PBEsol+DMFT run on Sc2FeGa4Ge2 in I4/mmm finished: Sommerfeld coefficient γ = 9.558 mJ/(mol K²)
PBEsol+DMFT run on cubic VRhSb in F-43m, at p = 2.5 GPa finished: Sommerfeld coefficient γ = 26.943 mJ/(mol K²)
PBEsol+DMFT run on rhombohedral Ti2Te3 in R-3, under biaxial strain of -3% in the (10-10) plane finished: Sommerfeld coefficient γ = 12.190 mJ/(mol K²)
PBEsol+DMFT run on cubic NdCuO3 in Pm-3m finished: Sommerfeld coefficient γ = 3.205 mJ/(mol K²)
PBEsol+DMFT run on tetragonal Ni9ZnSb2 in I4/mmm, 67% unlike-species pairs, I4/mmm ordering finished: Sommerfeld coefficient γ = 34.87 mJ/(mol K²)
PBEsol+DMFT run on trigonal TiNbFe4 in P-3m1 finished: Sommerfeld coefficient γ = 34.392 mJ/(mol K²)
PBEsol+DMFT run on Ti3MoRu3Co in P4mm finished: Sommerfeld coefficient γ = 34.360 mJ/(mol K²)
PBEsol+DMFT run on tetragonal Y2FeAu in P4/mmm, under biaxial strain of +1.5% in the (001) plane finished: Sommerfeld coefficient γ = 14.780 mJ/(mol K²)
PBEsol+DMFT run on orthorhombic RuPdNi2B2 in Fmm2, under biaxial strain of -2.4% in the (010) plane finished: Sommerfeld coefficient γ = 7.176 mJ/(mol K²)
PBEsol+DMFT run on monoclinic HfCr3C2N2 in C2/m finished: Sommerfeld coefficient γ = 12.328 mJ/(mol K²)
PBEsol+DMFT run on Cu3Au-type Ni3Sn, under biaxial strain of +3% in the (001) plane finished: Sommerfeld coefficient γ = 8.236 mJ/(mol K²); vs measured: Ni3Sn (P63/mmc): Sommerfeld coefficient 9 mJ/(mol K²) (from the heat capacity, on a polycrystal)
PBEsol+DMFT run on orthorhombic RuB2, shear strain of +2.25% between the [001] and [100] directions finished: Sommerfeld coefficient γ = 1.446 mJ/(mol K²); vs measured: RuB2 (Pmmn): Sommerfeld coefficient 1.65 mJ/(mol K²) (from 0.085 to 3 K, from the heat capacity, on a polycrystal)
PBEsol+DMFT run on hexagonal YMoC2 in P63/mmc, at the lattice parameters of ScMoC2 finished: Sommerfeld coefficient γ = 3.664 mJ/(mol K²)
PBEsol+DMFT run on tetragonal Hf2Ir2Co2GaAl in P-4m2, under biaxial strain of -0.8% in the (001) plane finished: Sommerfeld coefficient γ = 37.576 mJ/(mol K²)
PBEsol+DMFT run on hexagonal RuPt in P-6m2 finished: Sommerfeld coefficient γ = 7.962 mJ/(mol K²)
PBEsol+DMFT run on Mg3Hf2Ru in P4/mmm finished: Sommerfeld coefficient γ = 14.316 mJ/(mol K²)